With r2SCAN, we obtain for elpasolite Cs2KLuF6 an electron density of states mass of 0.47 m_e, an effective density of conduction states at 300 K of 8.1e+18 per cm³, a distance to the next conduction band of 1.13 eV and a distance to the next valence band of 0.00 eV.
With HSE06, we obtain for a (11-20)-oriented surface of MgPb4S2Se3 (R3m, rhombohedral) (8.3 Å film) (remark: doubtful: the cells may differ in a second way, such as a distortion that only some of them made, so their differences needn't come from the stated change) a surface ionization energy of 5.20 eV.
With r2SCAN, we obtain for Y2PtIn8 (P4/mmm, tetragonal) (remark: metallic, and in good metals electrons carry most of the heat) a bulk over shear modulus of 2.32, a longitudinal sound speed of 3.67 km/s, a transverse sound speed of 1.92 km/s, a mean sound speed of 2.15 km/s, a Debye temperature of 222 K and a minimum lattice thermal conductivity of 0.50 W/(m K).
Calculations on a (11-20)-oriented surface of RbCrSe2 (P-3m1, trigonal) (3.8 Å film) with PBEsol yield a largest spin moment on one atom of 2.688 μB.
Calculations on chalcopyrite ZnGeAs2 with r2SCAN+rVV10 yield a volume of 22.3 Å³/atom. Experimentally, ZnGeAs2 (I-42d) has a volume of 22.40 Å³/atom (diffraction).
Calculations on hole transport in BaLaAgSe3 (Cmcm, orthorhombic) with r2SCAN with spin–orbit coupling yield a highest power factor over relaxation time (300 K) of 6.0 ×10¹⁰ W/(m K² s), a highest power factor over relaxation time (600 K) of 15 ×10¹⁰ W/(m K² s) and a highest power factor over relaxation time (900 K) of 25 ×10¹⁰ W/(m K² s).
Calculations on CaBiO3 (R-3, rhombohedral) with HLE17 yield an onset of strong absorption (10 per μm) of 1.437 eV, a reflectance at 589 nm of 11.64 %, a refractive index at 589 nm of 1.588, an extinction coefficient at 589 nm of 0.701, a refractive index at 193 nm of 1.872 and an extinction coefficient at 193 nm of 1.331.
With r2SCAN+rVV10, we obtain for Rb3GdAs2S8 (C2/c, monoclinic) an energy above hull of 0.0 meV/atom, a cohesive energy of 3.77 eV/atom and a density of 3.41 g/cm³.
Calculations on interstitial Te in La2O2Te (I4/mmm) with r2SCAN with HSE06 band edges yield a transition level above valence band (+2/+1) of 0.59 eV, a transition level below conduction band (+2/+1) of 2.19 eV, a transition level above valence band (+1/0) of 0.70 eV and a transition level below conduction band (+1/0) of 2.08 eV.
With r2SCAN with HSE06 band edges, we obtain for a Si-for-Y substitution (Si_{Y}) in cubic Y2O3 (site 24d at 0.28 0 0.25) a unpaired electrons (charge +1) of 0.00 and a unpaired electrons (charge 0) of 1.
Calculations on a (100)-oriented surface of OsGe (P213, cubic) with r2SCAN yield a surface energy of 1.84 J/m2.
Calculations on 6H-perovskite Ba3CeIr2O9 with r2SCAN yield a formation energy of -2.41 eV/atom.
With r2SCAN, we obtain for TiRh4Zn3 (P4/mmm, tetragonal) a unscreened plasma energy of free electrons of 4.55 eV, a least unscreened plasma energy over polarisations of 4.44 eV, a lowest plasmon of 13.38 eV, a sunlight absorbed by an opaque piece of 43 %, a daylight through a 10 nm film of 18 % and a width of hyperbolic range of 0.00 eV.
With r2SCAN+rVV10, we obtain for K3PaTe4 (Cmmm, orthorhombic) a nearest neighbours (Pa–Te) of 2.93 Å and a nearest neighbours (K–Te) of 3.39 Å.
Calculations on Nb2Mn3Ir (P63/mmc) with r2SCAN with spin–orbit coupling yield a magnetic anisotropy constant of 2.87 MJ/m³ and a magnetic anisotropy energy of 0.53 meV per magnetic atom.
Calculations on RbHoTe2 (R-3m, rhombohedral) with r2SCAN+rVV10 shifted to the HSE06 gap (remark: 4f levels left out) yield a calculated onset above band gap of 1.01 eV, an onset of direct absorption at 10 per μm of 3.03 eV, a direct absorption at 589 nm of 0.00 per μm and an efficiency of an ideal solar cell 0.5 μm thick by direct absorption of 3.0 %.
Calculations on a (01-12)-oriented surface of Zn2SeS (P3m1, trigonal) (top layer half a plane of Zn, then Se, from the bulk band edges) with r2SCAN yield a surface ionization energy of 6.07 eV.
Calculations on TaCr6Ge6 (P6/mmm, hexagonal) with r2SCAN yield a calculated band gap of 0.00 eV.
Calculations on CaNbSi2O7 (C2, monoclinic) (at 300 K) with r2SCAN yield a lattice thermal conductivity of 4.0 W/(m K), an isotopically pure lattice thermal conductivity of 4.0 W/(m K), a lattice thermal conductivity in 100 nm grains of 3.2 W/(m K), a lattice thermal diffusivity of 1.7 mm²/s, an isochoric heat capacity of 2.31 MJ/(m³ K) and a heat capacity weighted anharmonic linewidth percent of frequency of 2.5.
Calculations on Nb2AuC (R-3m, rhombohedral) (+1.5% biaxial strain in the (10-10) plane) with r2SCAN (remark: without LO-TO splitting) yield a highest zone-center phonon of 644 cm-1.
Calculations on an amorphous solid of 48.8% N, 51.2% Si by atoms, at 3.1 g/cm³ with r2SCAN+rVV10 (remark: a learned potential made the glass; this method failed its lab check; its conductivities tend to be low) yield a Allen-Feldman thermal conductivity (600 K) of 1.56 W/(m K).
Calculations on Na3CeRh2Se6 (C2/m, monoclinic) with r2SCAN yield a volume of 22.4 Å³/atom.
Calculations on TaNbMn4Sn2 (P4/mmm, tetragonal) (double counting: fixed, bands: r2scan, kelvin: 600) with r2SCAN+DMFT at 600 K with a fixed double counting yield a magnetic ions' share of the states at the poorer edge of the gap by DMFT, taken as 0 if there is no gap or a wide band sets it of 0.00 %.
Calculations on Sc2CBi (R-3m, rhombohedral) with r2SCAN yield an elastic constant (C11) of 194 GPa, an elastic constant (C12) of 67.5 GPa, an elastic constant (C13) of 44.4 GPa, an elastic constant (C33) of 170 GPa, an elastic constant (C44) of 34.2 GPa and an elastic constant (C14) of 4.7 GPa.
Calculations on ThP(100) covered by LaB6(111) with r2SCAN+rVV10 yield a work of separation of 1.27 J/m², a shortest distance across of 2.09 Å and a contact potential of 1.16 eV.
With PBEsol, we obtain for YHfCoAs2 (P63mc, hexagonal) a formation energy of -1.15 eV/atom.
With r2SCAN+SOC, we obtain for WC-type NbN a density of states within about 0.4 eV of the Fermi level of 0.122 states/eV per atom.
Calculations on La3Rh2Ir7 (R-3m, rhombohedral) with r2SCAN yield a resistivity times mean free path along worst axis of 16.7 ×10⁻¹⁶ Ω m².
With r2SCAN with HSE06 band edges, we obtain for an Al-for-Si substitution (Al_{Si}) in Ba2ZnSi2O7 (C2/c, monoclinic) (remark: further charges may be stable) a zero phonon line (electron capture at charge 0) of 4.32 eV, a relaxation energy (electron capture at charge 0) of 1.12 eV, a mean phonon energy (electron capture at charge 0) of 56 meV, a lower bound on the Huang Rhys factor (electron capture at charge 0) of 20.0, a classical barrier to nonradiative capture (electron capture at charge 0) of 2.29 eV and an emission peak if radiative (electron capture at charge 0) of 3.20 eV.
Calculations on Ti2Ir5GaB2 (P4/mbm, tetragonal) with r2SCAN yield a field gradient Vzz (Ti) of 3.88 ×10²¹ V/m², a field gradient's asymmetry (Ti) of 0.89, a quadrupole coupling size (Ti) of 23.2 MHz, a highest NQR line (Ti) of 4.55 MHz, a field gradient Vzz (Ga) of 2.73 ×10²¹ V/m² and a field gradient's asymmetry (Ga) of 0.05.
Calculations on InMo3Te3 (P63/m, hexagonal) with r2SCAN+rVV10 yield a mean on site force constant (In) of 11 N/m, a mean on site force constant (Mo) of 267 N/m and a mean on site force constant (Te) of 98 N/m.
Calculations on electron carriers in Ca2Bi2O2Se3 (C2/m, monoclinic) with HSE06 with spin–orbit coupling yield a Seebeck coefficient at 300 K (doping 1e+18 per cm³) of -523 μV/K, a Seebeck coefficient at 300 K (doping 1e+19 per cm³) of -332 μV/K, a Seebeck coefficient at 300 K (doping 1e+20 per cm³) of -174 μV/K and a Seebeck coefficient at 300 K (doping 1e+21 per cm³) of -57 μV/K.